Calculated properties

We ran r²SCAN+rVV10 with HSE06 band edges on Pmc21 ScAlN2(100) [wurtzite (11-20)] on P63mc AlN(10-10) and found that its VBM of ScAlN2 relative to AlN is 2.09 eV and its CBM of ScAlN2 relative to AlN is 0.651 eV.

We ran r²SCAN on AcC2 in I4/mmm and found that its formation energy from the elements is -0.3 eV per atom.

We ran r²SCAN on ordered Mg0.5Hg0.5O in C2/c and found that its vibrational free energy at 50 K is 57 meV/atom, its vibrational free energy at 100 K is 54 meV/atom, its vibrational free energy at 200 K is 42 meV/atom, its vibrational free energy at 298 K is 22 meV/atom, its vibrational free energy at 600 K is -77 meV/atom and its vibrational free energy at 1000 K is -266 meV/atom.

We ran r²SCAN+rVV10 on ScCsGeBr6 in P312 and found that its 4p orbital population per Br atom (occupied states) is 5.4 and its centroid of the occupied Br 4p PDOS (E_VBM = 0) is -2.03 eV.

We ran GGA-PBEsol on MnP in Pnma and found that its bulk modulus is 210 GPa. In experiments on MnP (Pnma), the bulk modulus is 116 GPa (MnP-type orthorhombic, high-pressure diffraction).

When AgAsSeO6 in P312 is calculated with r²SCAN with spin–orbit coupling (remark: The undoped crystal's own electrons and holes change the coefficient by 10 μV/K or more up to 10¹⁸ per cm³ at 600 K and up to 10¹⁹ at 900 K, and the second set's often at heavier doping and lower temperature too. Those values, of which some even have their sign reversed, hang on the gap, and on giving electrons and holes the same relaxation time. r2SCAN usually makes a gap too narrow. HSE06 gives these bands a gap of 1.97 eV), the undoped electrical conductivity over relaxation time along the a axis at 600 K is 0.014 ×10¹⁸ per Ω m s, the undoped electrical conductivity over relaxation time along the a axis at 900 K is 0.24 ×10¹⁸ per Ω m s, the undoped electrical conductivity over relaxation time along the c axis at 600 K is 0.011 ×10¹⁸ per Ω m s and the undoped electrical conductivity over relaxation time along the c axis at 900 K is 0.19 ×10¹⁸ per Ω m s.

When W2Gd2O9 in P21/c is calculated with r²SCAN+U (remark: without LO-TO splitting), the top zone-centre optical mode is 906 cm-1.

When Ag4PdCu in Pmmm is calculated with PBEsol+SOC (remark: doubtful), the density of electronic states g(E) within roughly 0.2 eV on either side of the Fermi level is 0.271 states/eV per atom.